## hexagonal NaSrP (P-62m)
DD-RSH-CAM with spin-orbit coupling results
calculated band gap: 2.3 eV

## monoclinic ZrO<sub>2</sub>
DFT-PBEsol results
calculated band gap: 3.6 eV
lab value: band gap = 5.5 eV

## monoclinic Hg<sub>2</sub>AuS<sub>2</sub>F (C2)
an optimally tuned hybrid with spin-orbit coupling results
calculated band gap: 2.9 eV

## tetragonal ScAlN<sub>2</sub> (P4/nmm)
DFT-HSE06 results
calculated band gap: 1.3 eV

## rhombohedral Li<sub>3</sub>MgPt<sub>2</sub>Ge<sub>2</sub> (R3m)
DFT-PBEsol results
calculated band gap: 0.0 eV

## (H3O)I (R3m)
r2SCAN+rVV10 results
calculated band gap: 4.3 eV

## SnZrTi2O8 (Pmm2)
PW91 results
calculated band gap: 2.3 eV

## orthorhombic CuAsSe (Pnma)
DFT-HSE06 results
calculated band gap: 0.1 eV